KSbSr (space group F-43m) | RPA@r2SCAN | formation enthalpy -0.87 eV/atom
CsCuCm2S4 (space group Cmcm) | r2SCAN+rVV10 | formation enthalpy -1.83 eV/atom
CaO6TaU (space group P-31c) | r2SCAN+U | formation enthalpy -3.40 eV/atom
Ge2W (space group C2/m) | r2SCAN | formation enthalpy 0.24 eV/atom
TiRuAl2 (space group F-43m) | SCAN+rVV10 | formation enthalpy -0.68 eV/atom
Ca2Ge2Mn (space group C2/m) | r2SCAN | formation enthalpy -0.62 eV/atom
Fe6InSi (space group R-3m) | PBEsol | formation enthalpy -0.08 eV/atom
CoIr2Mo (space group Ama2) | r2SCAN | formation enthalpy -0.22 eV/atom
InSb4ScSr3 (space group C2/m) | r2SCAN | formation enthalpy -1.00 eV/atom
GaHfPd (space group P-6m2) | LDA | formation enthalpy -0.73 eV/atom
AlCdCsTe3 (space group C222_1) | r2SCAN+rVV10 | formation enthalpy -0.77 eV/atom
ordered AlSe0.25S0.75 (space group Cm) | MACE-MPA-0+D3(BJ) (machine-learned potential) | formation enthalpy -0.82 eV/atom
K4Pr2TeSe2S4 (space group P2) | r2SCAN | formation enthalpy -1.65 eV/atom
Au2In3Pd (space group Cmmm) | r2SCAN | formation enthalpy -0.29 eV/atom
NbO7P2 (space group Pca2_1) | r2SCAN | formation enthalpy -2.47 eV/atom
LiC5H3O4N2·H2O (space group P1) | r2SCAN+rVV10 | formation enthalpy -0.86 eV/atom
X2-O5SiY2 (space group C2/c) | HSE06 | formation enthalpy -3.52 eV/atom [lab value: formation enthalpy = -2868 kJ/mol (high-temperature drop solution calorimetry)]
CdPt6Sc (space group P4/mmm) | PBEsol | formation enthalpy -0.64 eV/atom
C3Ti2W (space group Cm) | optB88-vdW (remark: doubtful: it includes the strain energy of another functional's geometry) | formation enthalpy -0.29 eV/atom
InNiO6Sr3 (space group C2/c) | r2SCAN+U | formation enthalpy -2.41 eV/atom
AgNp3O12Rb4 (space group Im-3m) | r2SCAN | formation enthalpy -2.55 eV/atom
C10H18FN7STe (space group P-1) | r2SCAN+rVV10 | formation enthalpy -0.02 eV/atom
C3MoNbSi (space group P3m1), P3m1 order with 21% unlike pairs | r2SCAN | formation enthalpy 0.13 eV/atom
HfZr3Cu2 (space group P4mm) | vdW-DF-cx | formation enthalpy -0.15 eV/atom